First-principles data

Calculations on Ge2 Hf1 O6 [P-31m, No. 162] with DFT-HSE06 yield a calculated smallest direct band-gap energy Eg,dir of 6.02 eV.
With DFT-HSE06, we obtain for Br6 Ge1 Rb2 [P63mc, No. 186] a calculated smallest direct band-gap energy Eg,dir of 1.99 eV.
Calculations on BPH4 [Amm2] with DFT-HSE06 yield a calculated smallest direct band-gap energy Eg,dir of 6.00 eV.
With DFT-HSE06, we obtain for half-Heusler ZrIrSb a calculated smallest direct band-gap energy Eg,dir of 2.57 eV. When it is measured, the smallest direct gap is 1.9 eV (powder, diffuse reflectance).
Calculations on KAsS2 [Cc] with DFT-HSE06 yield a calculated smallest direct band-gap energy Eg,dir of 2.81 eV.
Calculations on ZnCo(SeO3)2 [C2] with r2SCAN+U yield a calculated smallest direct band-gap energy Eg,dir of 3.74 eV.
Calculations on F8 Fe1 Ge1 [Pmn21, No. 31] with r2SCAN+U+rVV10 yield a calculated smallest direct band-gap energy Eg,dir of 1.27 eV.
Calculations on ScGaO3 [R3c] with DFT-HSE06 yield a calculated smallest direct band-gap energy Eg,dir of 5.75 eV.
With r2SCAN+U+rVV10, we obtain for Cl2 Mo1 Po1 [C2/m, No. 12] a calculated smallest direct band-gap energy Eg,dir of 2.03 eV.
With DFT-HSE06, we obtain for Ag1 In1 Te2 [Pna21, No. 33] a calculated smallest direct band-gap energy Eg,dir of 1.07 eV. As measured, Ag1 In1 Te2 (I-42d) has a smallest direct gap of 1.12 eV (300 K, absorption).
With DFT-HSE06, we obtain for K2 O2 [Cmce, No. 64] a calculated smallest direct band-gap energy Eg,dir of 4.23 eV.
Calculations on Bi2 Ca2 Zn1 [Cmc21, No. 36] with DFT-HSE06 yield a calculated smallest direct band-gap energy Eg,dir of 0.42 eV.